{"compound": "Mn1 O6 Sc2 Ti1", "space_group": "R3", "method": "r2SCAN+U and HSE06", "second-order elastic constant C11 [GPa]": 313, "second-order elastic constant C12 [GPa]": 157, "second-order elastic constant C13 [GPa]": 109, "second-order elastic constant C33 [GPa]": 252, "second-order elastic constant C44 [GPa]": 72.2, "second-order elastic constant C14 [GPa]": 14.2}
{"compound": "Bi5Nb3O15", "space_group": "Pnc2", "method": "r2SCAN+rVV10 shifted to the HSE06 gap", "RI (long-wavelength limit)": 2.31, "electronic contribution to the dielectric constant": 5.35, "n(589 nm)": 2.39, "Δn (long-wavelength limit)": 0.051, "Δn at 589 nm": 0.062, "E_onset (direct absorption, α = 1/μm) [eV]": 4.02}
{"compound": "Al2 Ca1 Rh2", "space_group": "P4/mbm", "method": "r2SCAN meta-GGA", "aluminum electric field gradient (Vzz) [×10²¹ V/m²]": -1.13, "asymmetry parameter of the electric field gradient at Al": 0.13, "abs(CQ) for Al [MHz]": 3.99, "Al NQR frequency ν_NQR (highest line) [MHz]": 1.19}
{"compound": "Rb4O8ICl3", "space_group": "Imm2", "system": "+1% uniaxial strain along [010]", "method": "r2SCAN meta-GGA", "hole effective mass (harmonic mean over directions) [m_0]": 1.774, "ΔE vs. the undeformed cell [meV/atom]": 0.088, "applied uniaxial stress (σ > 0 for tension) [GPa]": 0.269}
{"compound": "PuF5", "space_group": "I4/m", "method": "r2SCAN+rVV10", "1D u_rms(Pu) at 0 K [Å]": 0.035, "1D u_rms(F) at 0 K [Å]": 0.073}
{"compound": "Cl4 Pb1 Pd1", "space_group": "I-4m2", "method": "r2SCAN shifted to the HSE06 gap + SOC", "ordinary refractive index at 589 nm": 2.26, "refractive index for 589 nm light polarised parallel to the c-axis": 2.04}
{"compound": "lanthanum oxytelluride (La2O2Te)", "space_group": "I4/mmm", "system": "F(O) defect, at the chemical potential limit most favorable to the defect", "method": "r2SCAN with HSE06 band edges", "remark": "further charges may be stable", "E_f(q = +1, EF = E_VBM) [eV]": -2.10}
{"compound": "C4 Hf1 Ta3", "space_group": "Pm-3m", "method": "r2SCAN meta-GGA", "1D u_rms(Hf) at 0 K [Å]": 0.025, "1D u_rms(Ta) at 0 K [Å]": 0.027, "1D u_rms(C) at 0 K [Å]": 0.050}
{"compound": "Au1 Ni1 Zn6", "space_group": "P4/mmm", "method": "r2SCAN meta-GGA", "Drude plasma frequency [eV]": 7.53, "root-mean-square Fermi velocity [×10⁵ m/s]": 11.1, "resistivity–mean free path product (ρλ) [×10⁻¹⁶ Ω m²]": 9.97, "min. plasma freq. [eV]": 6.71, "maximum plasma frequency [eV]": 7.91, "product of bulk resistivity and mean free path (ρ0λ) along the optimal axis [×10⁻¹⁶ Ω m²]": 9.17}
{"compound": "yttrium dodecaboride (YB12)", "space_group": "Fm-3m", "method": "HSE06 hybrid DFT", "atomic volume [Å³/atom]": 8.0, "lab value": "volume 8.11 Å³/atom (diffraction)"}
{"compound": "Ti5Ge2As2", "space_group": "Cmce", "method": "r2SCAN meta-GGA", "maximum ρλ over the transport axes [×10⁻¹⁶ Ω m²]": 44.6}
{"compound": "CrTiTaO6", "space_group": "Pc", "system": "(11-2) surface", "method": "r2SCAN+U", "NH3 adsorption energy (ΔE_ads) at a cationic metal or metalloid center [eV]": -1.82}
{"compound": "Bi1 Ga1 Sn1 Te1", "space_group": "R3m", "method": "DFT-LDA", "remark": "doubtful: it includes the strain energy of another functional's geometry", "E_form [eV/atom]": -0.05}
{"compound": "Cu3 Mn1 S2 Se2", "space_group": "C2", "method": "r2SCAN meta-GGA", "S 3p orbital occupancy per atom": 4.9, "S 3p-band center vs. EF (occupied states) [eV]": -3.65}
{"compound": "Ba1 Ga1 N1", "space_group": "Cmcm", "method": "r2SCAN meta-GGA", "ρ [g/cc]": 5.39, "E_coh per atom [eV/atom]": 3.86, "density of states at the Fermi energy [per eV per atom]": 0.233}
{"compound": "Be1 Mg3 S2 Se2", "space_group": "R3m", "system": "(10-10) biaxial strain, ε = -0.75%", "method": "HSE06 hybrid DFT", "calculated band gap [eV]": 3.56}
{"compound": "Co1 H6 Na3", "space_group": "Pnma", "method": "r2SCAN meta-GGA", "m*_DOS (electrons) [m_0]": 1.5, "Nc at room temperature [cm^-3]": 4.4e+19, "energy offset of the second conduction band from the first [eV]": 0.00, "ΔE(VB1–VB2) [eV]": 0.00}
{"compound": "Hf2 O7 Sr3", "space_group": "Cmc21", "method": "DD-r2SCANH with spin-orbit coupling", "calculated band gap [eV]": 6.98}
{"compound": "N2 O1 Sr1 W1", "space_group": "P1", "system": "W(Sr) defect, 1a position with (x, y, z) = (0.74, 0.77, 0.75)", "method": "HSE06 hybrid DFT", "(4+/2+) CTL above the VBM [eV]": 1.08, "(4+/2+) CTL below the CBM [eV]": 0.33}
{"compound": "La2 O6 Sn1 Zn1", "space_group": "P21/c", "method": "a hybrid's calculation of manganese's light (HSE06 ΔSCF on r2SCAN+U's structure, scaled to measurement)", "luminescence energy of divalent manganese [eV]": 1.766}
{"compound": "ScVxP1−xO4 (x = 0.5)", "space_group": "I41/amd", "system": "configurationally random alloy", "method": "HSE06 hybrid DFT", "calculated Eg^SOC [eV]": 4.54, "calculated band-gap bowing [eV]": 4.15, "lab value": "undoped ScV0.5P0.5O4 (alloy, I41/amd): band gap 3.46 eV (295 K, diffuse reflectance)"}
{"compound": "Na4Cu(P3O9)2·4H2O", "space_group": "P-1", "method": "r2SCAN meta-GGA", "bulk/shear modulus ratio": 1.89, "longitudinal sound velocity [km s⁻¹]": 4.87, "shear wave velocity [km s⁻¹]": 2.71, "mean sound velocity vm [km s⁻¹]": 3.02, "ΘD [K]": 406, "κph,min [W m-1 K-1]": 1.2}
{"compound": "La3Al4", "space_group": "Immm", "method": "r2SCAN meta-GGA", "bare intraband plasma frequency ħω_p [eV]": 2.08, "smallest eigenvalue of the unscreened plasma frequency tensor [eV]": 1.51, "energy of the lowest plasmon mode [eV]": 12.00, "αs (opaque sample) [%]": 46, "T_lum (film thickness 10 nm) [%]": 25, "spectral extent of optical hyperbolicity [eV]": 0.00}
{"compound": "BaTh2S5", "space_group": "P21/c", "method": "r2SCAN+rVV10", "distance to the convex hull [meV/atom]": 0.0, "E_coh per atom [eV/atom]": 6.21, "ρ [g/cc]": 6.34, "formation energy E_f calculated with spin–orbit coupling (SOC) [eV/atom]": -2.422}